DFT results

Calculations on Ca5Ir [Pnma] with r2SCAN yield a computed band gap with spin-orbit coupling of 0.00 eV.
With r2SCAN+rVV10, we obtain for C17H15BrO4 [P-1] a computed least direct gap of 3.80 eV.
Calculations on KNaSnS2 [C2/m] with HSE06 yield a computed least direct gap of 2.32 eV, a computed band gap with spin-orbit coupling of 2.31 eV and a computed least direct gap with spin-orbit coupling of 2.31 eV.
With r2SCAN+rVV10, we obtain for parkerite-type Ni3Bi2S2 a formation energy of -0.34 eV per atom.
Calculations on NbCoRhZn [F-43m] with r2SCAN (remark: metallic, and in good metals electrons carry most of the heat) yield a bulk over shear modulus of 2.78, a longitudinal sound speed of 5.58 km/s, a transverse sound speed of 2.75 km/s, a mean sound speed of 3.09 km/s, a Debye temperature of 382 K and a minimum lattice thermal conductivity of 1.1 W/(m K).
With r2SCAN+rVV10, we obtain for W_V in Zr2TiVC4 [R3m] (1-in-4 replacement) a density of states within about 0.4 eV of the Fermi level of 0.260 states/eV per atom.
With r2SCAN, we obtain for the (010) surface of EuNiSi2 [Cmcm] (ending in Ni over 2 Si and, on the other side, ending in Eu over Si) a mean surface energy of 1.68 J/m² and a mean tensile surface stress averaged over directions of 1.4 N/m.
With r2SCAN+rVV10 with HSE06 band edges, we obtain for the PtS(101) (P4_2/mmc)/CuBS2(110) (I-42d) interface a valence offset (film less substrate) of 0.274 eV and a conduction offset (film less substrate) of -0.895 eV.
With optPBE-vdW, we obtain for Ga2Al10AsP7Sb4 [Cm] a volume of 24.2 Å³ per atom.
Calculations on CaVF4 [I4_1md] with r2SCAN+U yield a mean spins with what they induce (V) of 3 μB.
With PBEsol, we obtain for Pt4Cu3AgPb8 [P-3m1] a volume of 21.7 Å³ per atom.
Calculations on FePdNi [Cmcm] with PBEsol yield a magnetic moment of 1.25 μB per atom.
Experimentally, ScAg (Pm-3m) has a formation enthalpy of -52.5 kJ/mol. Calculations on CsCl-type ScAg with BEEF-vdW yield a formation energy of -0.24 eV per atom.
With rSCAN, we obtain for Yb2Sb4O8BrCl [I4/mmm] a density of states within about 0.4 eV of the Fermi level of 0.282 states/eV per atom.
With r2SCAN+rVV10, we obtain for Ba2ZnSbS5 [Cmc21] an electrons per atom (filled shells, Sb 5p) of 2.4, an electrons per atom (filled shells, S 3p) of 5.1 and a band centre from the Fermi level (filled shells, S 3p) of -2.34 eV.
With r2SCAN, we obtain for monoclinic neodymium aluminium borate [C2/c] (at 600 kelvin) a lattice thermal conductivity within one 100 nm grain (a) of 3.8 W/(m K), a lattice thermal conductivity within one 100 nm grain (b) of 4.5 W/(m K) and a lattice thermal conductivity within one 100 nm grain (c) of 2.8 W/(m K).
Calculations on Nb on Zr's site in ZrTiO4 [P2/c] with r2SCAN with HSE06 band edges (remark: further charges may be stable) yield a zero phonon line (hole capture at charge 0) of 3.46 eV, a relaxation energy (hole capture at charge 0) of 0.74 eV, a mean phonon energy (hole capture at charge 0) of 79 meV, a lower bound on the Huang Rhys factor (hole capture at charge 0) of 9.4 and an emission peak if radiative (hole capture at charge 0) of 2.73 eV.
With r2SCAN, we obtain for Mn3Ni [P6_3/mmc] a mean on site force constant (Mn) of 126 N/m and a mean on site force constant (Ni) of 113 N/m.
Calculations on MgTe3O8 [C2/c] with HSE06 yield a computed band gap of 3.53 eV.
Calculations on TlLuTe2 [P6_3/mmc] with HSE06 yield a volume of 34.0 Å³ per atom.
With r2SCAN, we obtain for CuNbO3 [P21/c] (+1.6% biaxial strain in the (100) plane, other dimensions held) a median energy of the optical transitions of 3.406 eV, an energy relative to the unstrained cell of 6.066 meV/atom and a mean in-plane stress, positive in tension of 5.762 GPa.
Calculations on P63cm GdInO3(11-20) on I-42d CuGaSe2(101) with r2SCAN+rVV10 yield a work of separation of 0.644 J/m², a shortest distance across of 1.85 Å and an interface dipole of -0.765 eV.
Calculations on rhodochrosite (manganous carbonate) (at 300 kelvin) with r2SCAN+U yield a cubic forces at classical thermal displacements percent of harmonic of 13, a four phonon percent of heat carrying phonons scattering of 10 and a tunnelling percent of conductivity of 6.
With r2SCAN, we obtain for YSAG (yttrium scandium aluminium garnet) a field gradient Vzz (Al) of -1.73 ×10²¹ V/m², a field gradient's asymmetry (Al) of 0.00, a quadrupole coupling size (Al) of 6.13 MHz, a highest NQR line (Al) of 1.84 MHz, a field gradient Vzz (O) of 2.32 ×10²¹ V/m² and a field gradient's asymmetry (O) of 0.65.
Calculations on NaAgF4 [I4/mcm] (at 300 K) with r2SCAN yield a frequency below which heat is carried (50%) of 50 cm-1 and a frequency below which heat is carried (90%) of 166 cm-1.
Calculations on Sr2Bi2O5 [Pnma] with HSE06+D3 yield a computed least direct gap of 3.28 eV.
With r2SCAN+rVV10, we obtain for a (010)-oriented PdGe2 surface [Pnnm] a work function of 4.58 eV.
With r2SCAN, we obtain for Y4Rh3Ga [Pmm2] a shear modulus of 25.9 GPa, a Young's modulus of 70.9 GPa, a Poisson ratio of 0.37, a density of 7.00 g/cm³, a hydrostatic bulk modulus of 87.5 GPa and a universal anisotropy index of 1.2.
Calculations on holes in Ag4CdSi2S7 [Cc] with HSE06 with spin–orbit coupling yield a highest power factor over relaxation time (300 K) of 6.6 ×10¹⁰ W/(m K² s), a highest power factor over relaxation time (600 K) of 9.8 ×10¹⁰ W/(m K² s) and a highest power factor over relaxation time (900 K) of 11 ×10¹⁰ W/(m K² s).
Calculations on Ta2NbTe6 [C2/m] with r2SCAN+rVV10 yield a unscreened plasma energy of free electrons of 2.19 eV, a least unscreened plasma energy over polarisations of 1.21 eV, a lowest plasmon of 18.46 eV, a sunlight absorbed by an opaque piece of 59 %, a daylight through a 10 nm film of 38 % and a width of hyperbolic range of 0.00 eV.
With r2SCAN, we obtain for Ta2Ru5SiB2 [P4/mbm] a reflectance (450 nm) of 49 %, a reflectance (550 nm) of 51 %, a reflectance (633 nm) of 52 % and a reflectance (650 nm) of 51 %.
With r2SCAN, we obtain for LaY2Rh2 [Cmcm] a wavelength (dip in reflectance) of 420 nm and a reflectance (dip in reflectance) of 48 %.